compound, symmetry, system, experiment, functional, remark, result
Sr4SbPO, I4mm, -, -, DFT-HSE06, -, calculated band-gap energy 1.78 eV
Ca6Cu2Si7, C2/m, -, -, DFT-r2SCAN, -, reflectivity for light of wavelength 450 nm 48 %; reflectivity for light of wavelength 550 nm 44 %; reflectivity for light of wavelength 633 nm 42 %; reflectivity for light of wavelength 650 nm 42 %
TiMo5AlAg, #25, -, -, DFT-r2SCAN, doubtful, bulk resistivity at room temperature 108.7 μΩ-cm
palmierite-type Ba3V2O8, -, -1.5% (0001) biaxial strain, unstrained Ba3V2O8 (R-3m): volume 15.88 Å³/atom (diffraction), DFT-PBEsol, -, V/N 15.2 Å^3/atom
YCuAgAl, #216, -, -, DFT-r2SCAN, -, "CIELAB lightness 78; CIE a* -8; CIELAB b* (+ yellow, − blue) 7; chroma C* 11"
PrAs2, #14, -, -, r²SCAN shifted to the HSE06 gap, 4f levels left out, calculated energy difference ΔE (absorption onset minus band gap) 0.82 eV; direct optical absorption onset E_onset at 10 μm⁻¹ 1.42 eV; 589 nm absorption coefficient due to k-conserving transitions 35 per μm; ideal PCE at 0.5 μm absorber thickness (direct transitions only) 2.4 %
VCrCo2, #123, -, -, DFT-r2SCAN, -, "optical dielectric constant (real part, 633 nm) 12; imaginary part of the dielectric function at 633 nm 31"
Ta6Mo5Pd, #71, -, -, DFT-r2SCAN, -, maximum ρλ over the transport axes 15.8 ×10⁻¹⁶ Ω m²
Rb2Au2SnSe2S2, #60, temperature: 300, -, "Boltzmann equation in PET-MAD, on a structure that the potential relaxed and DFT didn't", -, "off-diagonal share of the lattice thermal conductivity at 300 K in an MLIP-based BTE calculation 37.11 %; τ_4ph⁻¹/τ_tot⁻¹ for heat-carrying phonons at T = 300 K (machine-learned potential, Boltzmann equation) 18.2 %; phonon MFP at 50% of cumulative κL at 300 K from the Boltzmann transport equation with an MLIP 4.5 nm; phonon thermal conductivity along a at 300 K from the BTE with MLIP force constants 0.19 W/(m·K); b-axis lattice thermal conductivity at 300 K (machine-learned interatomic potential, phonon BTE) 0.47 W/(m·K); c-axis lattice thermal conductivity at 300 K from the Boltzmann transport equation with a machine-learned potential 0.30 W/(m·K)"
stannite Cu2ZnSnSe4, -, -, "Cu2ZnSnSe4 (tetragonal (kesterite or stannite), I-4): band gap 0.93 eV (300 K, spectroscopic ellipsometry)", HISS, -, calculated Eg (direct) 1.206 eV
Pb2OsO5(OH), #8, -, -, DFT-r2SCAN, -, largest sphere-integrated spin magnetic moment 0.28 μ_B
SrNiPdSn2, #119, -, -, DFT-r2SCAN, -, electric field gradient Vzz at Sr -2.00 ×10²¹ V/m²; strontium electric field gradient (EFG) asymmetry parameter 0.00; magnitude of CQ(Sr) 14.7 MHz; highest pure quadrupole resonance frequency of strontium 2.45 MHz; electric field gradient Vzz at Ni -0.43 ×10²¹ V/m²; nickel electric field gradient (EFG) asymmetry parameter 0.00
KV3O7, #12, -, -, r²SCAN+U shifted to the HSE06 gap, -, calculated energy difference ΔE (absorption onset minus band gap) 0.07 eV; direct optical absorption onset E_onset at 10 μm⁻¹ 2.66 eV; 589 nm absorption coefficient due to k-conserving transitions 0.00 per μm; ideal PCE at 0.5 μm absorber thickness (direct transitions only) 15.5 %
P4/nmm ThOTe(001) on P21/m HfSe3(001), -, -, -, r²SCAN+rVV10, -, separation work 0.261 J m⁻²; shortest film–substrate distance 3.75 angstrom; interface dipole barrier 0.120 eV
ZrNbO4, #109, "(1 0 0) facet, O-terminated, with ZrNbO2 beneath", -, DFT-r2SCAN, -, work function 3.91 eV
Cs2ZnPH, #11, -, -, DFT-HSE06, -, calculated band-gap energy 2.29 eV
Cs3Mg2SnCl9, #164, -, -, r²SCAN+rVV10, -, V/N 28.1 Å^3/atom
YNbF6, R3, -, -, DFT-r2SCAN, -, E_form -3.67 eV atom⁻¹
CaZnOS, #62, -, -, DFT-r2SCAN, -, electric field gradient Vzz at S -4.32 ×10²¹ V/m²; sulfur electric field gradient (EFG) asymmetry parameter 0.60; magnitude of CQ(S) 7.25 MHz; highest pure quadrupole resonance frequency of sulfur 3.83 MHz
Tl2Ni2NpS4, #12, -, -, r²SCAN shifted to the HSE06 gap, -, calculated energy difference ΔE (absorption onset minus band gap) 0.20 eV; direct optical absorption onset E_onset at 10 μm⁻¹ 1.90 eV; 589 nm absorption coefficient due to k-conserving transitions 26 per μm; ideal PCE at 0.5 μm absorber thickness (direct transitions only) 23.8 %
CsCr5S8, #12, -, -, DFT-r2SCAN, -, E_hull 0.0 meV atom⁻¹; cohesive energy (E_coh) 4.14 eV atom⁻¹; density ρ 3.99 g cm⁻³
RbAlThTe4, #11, -, -, r²SCAN+rVV10, -, E_hull 30 meV atom⁻¹; cohesive energy (E_coh) 4.12 eV atom⁻¹; density ρ 5.59 g cm⁻³; ΔEf with SOC -1.125 eV atom⁻¹
Ti3In, #221, "neutral Ti_In, 32-site supercell, μ_In at the In-rich limit", -, DFT (LDA), doubtful: it includes the strain energy of another functional's geometry, defect formation enthalpy ΔHf 1.33 eV
Sc2Pd3Cu4, #12, -, -, DFT-r2SCAN, -, reflection dip wavelength λ_dip 700 nm; reflectance at the dip 44 %